Computed values

lanthanum disilicide in No. 191 by PBEsol with the coupling to phonons => Sommerfeld coefficient γ 10.96 mJ/(mol K²); vs measured: LaSi2 (ThSi2 type, I41/amd): Sommerfeld coefficient = 6 mJ/(mol K²) (polycrystal)
YB₂C₂ in No. 127 by PBEsol with the coupling to phonons => Sommerfeld coefficient γ 2.98 mJ/(mol K²); vs measured: Sommerfeld coefficient = 3.15 mJ/(mol K²) (below 1.6 K, by heat capacity, on a textured polycrystal)